Y4SbAsS2 [P2/m]; r2SCAN; elastic constant (C46): 21.6 GPa
BaAu2SiSe3S [P1]; r2SCAN and r2SCAN+rVV10; electronic permittivity: 6.60; ionic permittivity: 5.83; refractive index: 2.57; birefringence: 0.281; reflectance below the gap: 0.193; electronic polarisability: 32.6 Å³ per formula unit
LaVAs3 [Pbcm]; r2SCAN; nearest neighbours (V–As): 2.51 Å; nearest neighbours (As–As): 2.84 Å; nearest neighbours (La–As): 3.14 Å
K3SnTe3 [P2_1/c, no. 14]; r2SCAN+rVV10 shifted to the HSE06 gap; theoretical onset above band gap: 0.05 eV; onset of direct absorption at 10 per μm: 2.32 eV; efficiency of an ideal solar cell 0.5 μm thick by direct absorption: 20.6 %
α-molybdenum diboride, -3% (11-20) biaxial strain; r2SCAN; strain normal to the (11-20) plane: 2.005 %
Rb2Te2 [Pbam]; r2SCAN+rVV10; elastic constant (C44): 12.5 GPa; elastic constant (C55): 11.1 GPa; elastic constant (C66): 11.0 GPa
spinel ZnGa2O4 [Fd-3m]; vdW-DF3-opt2; isotropic shear modulus: 80.1 GPa; isotropic Young's modulus: 209 GPa; isotropic Poisson's ratio: 0.305; elastic constant C11: 245 GPa; elastic constant C12: 145 GPa; elastic constant C13: 145 GPa [experiment: Young's modulus = 227 GPa (polycrystal)]
carbon dioxide phase I, under uniaxial strain of +3% in the [110] direction; rev-vdW-DF2; volume: 14.4 Å³ per atom [experiment: unstrained CO2 (Pa-3): volume = 14.82 Å³/atom (150 K, diffraction)]
ordered Cd0.5Zn0.5Se [R3m, no. 160], zinc vacancy diffusion, ion charge: 2, path: the easiest; HSE06 on a learned potential's paths; migration barrier: 1.07 eV
K2ZnS2 [Ibam, no. 72]; r2SCAN; mean electron effective mass: 0.31 electron masses
Cu2WTe4 [I-42m, no. 121], temperature: 600, bands: hse06, carriers: holes, doping: 19; AMSET without the carriers' screening of phonons (r2SCAN's bands fitted to HSE06's, with spin-orbit coupling); rate at which polar phonons scatter holes in the pure crystal at 600 K: 20.5 per ps; Seebeck coefficient with 10¹⁹ holes per cm³ at 600 K by AMSET: 411 μV/K
CaAgN [I4/mmm, no. 139]; HSE06; theoretical least direct gap: 1.78 eV; theoretical band gap with spin-orbit coupling: 0.70 eV
Pb4BiO4(PO4) [P-1, no. 2]; r2SCAN+rVV10; elastic constant (C44): 25.6 GPa; elastic constant (C55): 16.8 GPa; elastic constant (C66): 39.8 GPa; elastic constant (C14): -0.1 GPa; elastic constant (C15): 8.9 GPa; elastic constant (C16): 0.4 GPa
Sr3BN3 [P4/mmm, no. 123]; HSE06 + spin-orbit coupling; undoped Seebeck coefficient (900 K): -311 μV/K
ScSb3Te6 [R-3m, no. 166], fluorine-for-tellurium substitution (FTe), Wyckoff 9e, x = 0.5, y = 0, z = 0; r2SCAN+rVV10 with HSE06 band edges; transition level above valence band (+1/-1): 0.63 eV; transition level below conduction band (+1/-1): 0.35 eV
Zr4CuO2 [Cmcm, no. 63], (001) facet, O-terminated, with Zr beneath; r2SCAN; work function: 2.91 eV
Hf2ZnN [P6_3/mmc, no. 194]; r2SCAN+rVV10; shear modulus: 97 GPa; Young's modulus: 241 GPa
AlTi2O4 [I-4, no. 82]; r2SCAN+U; hole mass (in the ab plane): 8.0 m_e; hole mass (along c): 30 m_e
CaCu2O4 [Pmna]; PET-OMAD-S (machine-learned potential); lowest optical phonon at the zone centre (negative if imaginary): 92.92 cm⁻¹; mean lattice thermal conductivity at 300 K: 6.924 W/(m K); mean lattice thermal conductivity at 300 K with a single isotope of each element: 6.988 W/(m K)
Y6RhP2S3 [C2/m, no. 12]; r2SCAN; states at the Fermi level: 0.44 per eV per atom
CaY3 [P6_3/mmc, no. 194], (0001) facet, 11.4 Å thick film; r2SCAN; surface energy: 0.93 J/m²
Sr3CrSbO7 [I4mm, no. 107]; r2SCAN+U; hole mass (in the ab plane): 2.2 m_e
Ca4BiS2 [Cmcm, no. 63]; r2SCAN+rVV10; formation energy: -1.74 eV per atom
ScAg2Sn [P4/mmm, no. 123]; r2SCAN; net magnetic moment: 0.00 μB per atom
RbNbS6 [Cc, no. 9]; r2SCAN+rVV10 shifted to the HSE06 gap; theoretical onset above band gap: 0.07 eV; onset of direct absorption at 10 per μm: 2.91 eV; direct absorption at 589 nm: 0.00 per μm; efficiency of an ideal solar cell 0.5 μm thick by direct absorption: 8.1 %
LiNbOsSi [F-43m]; r2SCAN; formation energy: -0.56 eV per atom
beta-NaFeO2-type cadmium germanium nitride; r2SCAN; net magnetic moment: 0.00 μB per atom
NaCl-type cerium nitride, T = 300 K; r2SCAN; cubic forces at classical thermal displacements percent of harmonic: 13; four phonon percent of heat carrying phonons scattering: 6; tunnelling percent of conductivity: 1
amorphous Zr53La24Hf23 oxide; r2SCAN+rVV10 (remark: a learned potential made the glass); density: 6.570 g/cm³; Young's modulus: 129.055 GPa; mean coordination of the cations: 6.642; mean bond length: 2.227 Å; formation energy: -3.714 eV/atom
strontium zirconate [Pnma, no. 62], zirconium on the strontium site (ZrSr); DD-RSH-CAM (remark: further charges may be stable); transition level above valence band (+2/+1): 5.77 eV; transition level below conduction band (+2/+1): 0.82 eV; transition level above valence band (+1/0): 5.91 eV; transition level below conduction band (+1/0): 0.69 eV
CsUS3 [P6_3/mmc, no. 194]; r2SCAN+rVV10; field gradient Vzz (Cs): 5.68 ×10²¹ V/m²; field gradient's asymmetry (Cs): 0.00; quadrupole coupling size (Cs): 0.471 MHz; highest NQR line (Cs): 0.101 MHz; field gradient Vzz (S): -0.24 ×10²¹ V/m²; field gradient's asymmetry (S): 0.10
ordered CoSe0.5S1.5 [P-3m1, no. 164]; r2SCAN+rVV10; interband ε2 (0.5 eV): 36; interband ε2 (0.75 eV): 29; interband ε2 (1 eV): 30; interband ε2 (1.25 eV): 19; interband ε2 (1.5 eV): 15; interband ε2 (2 eV): 17